Simulation summary

HSE06 run on (100) perovskite LaTmO3 surface, terminated by 2 O, with LaO beneath, from the bulk band edges (remark: 4f levels left out) finished: E_vac − E_CBM = 0.11 eV
r²SCAN+rVV10 shifted to the HSE06 gap run on K2ZrGeS5 [Cmc21] finished: static refractive index n(0) = 2.25, ε_inf = 5.08, real refractive index (589 nm) = 2.39, Δn(λ → ∞) = 0.111, optical birefringence at 589 nm = 0.115, photon energy at which the direct absorption coefficient reaches 1 μm⁻¹ = 1.95 eV
r2SCAN run on CaZn2Al4 [Cmmm] finished: partial DOS of Ca 3d states at EF per eV and Ca atom = 0.26, partial DOS of Zn 3d states at EF per eV and Zn atom = 0.008, partial DOS of Al 3p states at EF per eV and Al atom = 0.24
r²SCAN+rVV10 run on VC(110) (rock salt structure)–Ru(0001) interface finished: work of separation W_sep = 5.33 J/m2, W_adh (upper limit 2 × metal surface energy) = 5.33 J/m2, equilibrium contact angle = 49.9 deg, interlayer distance at the interface = 1.48 Å
MACE-MPA-0 (machine-learned potential) run on LiYPtSi [F-43m] finished: frequency of the lowest Γ-point optical mode (negative values denote imaginary frequencies) = 139.2 1/cm
r2SCAN run on Pd8GaAl2 [C2/m] finished: avg. Im ε_inter for λ from 800 to 2500 nm = 33
r2SCAN run on TiNiZn2 [F-43m] finished: plasma frequency = 2.89 eV, Fermi velocity vF (rms) = 3.12 ×10⁵ m/s, λ × ρ0 = 19.7 ×10⁻¹⁶ Ω m²
r²SCAN+U run on Hg2CrPaO6 [R-3] finished: 5d orbital population per Hg atom (occupied states) = 9.9, DOS-weighted average of E − E_VBM over occupied Hg 5d states = -5.92 eV, 3d orbital population per Cr atom (occupied states) = 4.0, DOS-weighted average of E − E_VBM over occupied Cr 3d states = -2.07 eV, 6d orbital population per Pa atom (occupied states) = 1.8, DOS-weighted average of E − E_VBM over occupied Pa 6d states = -4.23 eV
r2SCAN run on Al5C3N [P63mc] finished: average linear thermal expansion coefficient at 200 K = 3.3 ×10⁻⁶ K⁻¹, average linear thermal expansion coefficient at room temperature = 5.1 ×10⁻⁶ K⁻¹, average linear thermal expansion coefficient at 400 K = 6.1 ×10⁻⁶ K⁻¹, average linear thermal expansion coefficient at 500 K = 6.7 ×10⁻⁶ K⁻¹, average linear thermal expansion coefficient at 700 K = 7.3 ×10⁻⁶ K⁻¹, average linear thermal expansion coefficient at 1000 K = 7.7 ×10⁻⁶ K⁻¹
r2SCAN run on MgH2Se2O8 [P21/c] finished: 11 component of the elastic stiffness tensor in Voigt notation = 65.6 GPa, 12 component of the elastic stiffness tensor in Voigt notation = 32.1 GPa, 13 component of the elastic stiffness tensor in Voigt notation = 11.3 GPa, 22 component of the elastic stiffness tensor in Voigt notation = 105 GPa, 23 component of the elastic stiffness tensor in Voigt notation = 24.5 GPa, 33 component of the elastic stiffness tensor in Voigt notation = 39.3 GPa
r2SCAN run on PrHo3S6 [P21/m], at 600 K finished: κL along a in a single 100 nm grain = 1.1 W/(m·K), b-axis κph within one 100 nm crystallite = 1.9 W/(m·K), intragrain lattice thermal conductivity along c for a grain size of 100 nm = 1.4 W/(m·K)
r2SCAN run on Sr5Au4Sn [P4/mmm] finished: N(EF) with SOC = 0.61 per eV per atom
PET-OMat-S (machine-learned potential) run on VNi [P4/mmm] (remark: without LO-TO splitting) finished: maximum zone-center phonon frequency (no LO-TO splitting) = 276 1/cm
r²SCAN+rVV10 run on 2H-WS2 [P63/mmc] finished: basal-plane hole effective mass = 0.63 m_0, hole effective mass along [001] = 0.75 m_0 [measured: WS2 (single layer, P63/mmc): hole mass 0.4 m_e (monolayer, film, 110 K, ARPES)]
PBEsol run on Pb3Si5 [I-42m] finished: incompressibility = 56 GPa
r2SCAN run on Sc4RhAg3 [P4/mmm] finished: (ρλ)_max (worst transport axis) = 10.6 ×10⁻¹⁶ Ω m²